Hf2BCl2 (space group R-3m) was studied in r²SCAN+rVV10, where its volume equals 19 Å³ per atom.
KCr₃O₈ (space group #12) was studied in r²SCAN, where its volume equals 15 Å³ per atom. Experimentally, KCr3O8 (C2/m) has a volume of 14.85 Å³/atom (diffraction).
YAuS₂ (space group #166) was studied in r²SCAN, where its volume equals 27 Å³ per atom.
Hf₅Zr₄C (space group #194) (NM calculation) was studied in r²SCAN, where its volume equals 21 Å³ per atom.
hcp Re ((0001) biaxial strain, ε = -2.4%) was studied in PBE, where its volume equals 14 Å³ per atom. Measurements on unstrained Re (P63/mmc) find a volume of 14.71 Å³/atom (diffraction).
CaNiO₃ (space group #182) was studied in r²SCAN, where its volume equals 12 Å³ per atom.
Within r²SCAN, Bi₂WO₆ (space group #12) is found to have a volume of 14 Å³ per atom. Measurements on it find a volume of 14.40 Å³/atom (diffraction).
Within r²SCAN+rVV10, rock-salt CaS (space group Fm-3m) is found to have a volume of 23 Å³ per atom. Experimentally, CaS (Fm-3m) has a volume of 23.03 Å³/atom (diffraction).
Tl₂PbZrS₄ (space group #15) was studied in r²SCAN+rVV10, where its volume equals 25 Å³ per atom. As measured, it has a volume of 25.31 Å³/atom (296 K, diffraction).
2H-ZnSe was studied in PET-OMat-S (machine-learned potential), where its volume equals 24 Å³ per atom. As measured, it has a volume of 22.39 Å³/atom (diffraction).
Within LDA, ordered Sn₀.₂₅Si₀.₂₅Ge₀.₅ (space group #115) is found to have a volume of 24 Å³ per atom.
Within PBE, hollandite-type RbCr₄O₈ is found to have a volume of 11 Å³ per atom. When RbCr4O8 (C2/m) is measured, the volume is 11.02 Å³/atom (diffraction).